Simulation summary

At the HSE06 + spin-orbit coupling level, the MgSe/GaAs heterojunction (substrate: In0.3125Ga0.6875As(110)) (remark: this method failed a lab check: barrier for electrons) shows a conduction band offset ΔEc (positive if lower in the first layer) of -0.760 eV. At the r²SCAN level, a (001)-oriented rutile titania surface (4.4 Å film) shows a surface electron affinity χ of 3.9 eV. When TiO2 (rutile, P42/mnm) is measured, the surface electron affinity is 4 eV (single crystal, derived from Au barrier height, assuming effective mass 9 m0, Au Schottky barrier). At the r2SCAN+U level, tetragonal H4O9P2V in P4/ncc, tetragonal shows a CBM effective mass of 4.20 mₑ. According to GFN1-xTB (tight binding), zinc-blende aluminum arsenide (-0.75% biaxial strain in the (001) plane) has an average volume per atom of 22 A^3/atom. When unstrained AlAs (F-43m) is measured, the volume is 22.67 Å³/atom (diffraction).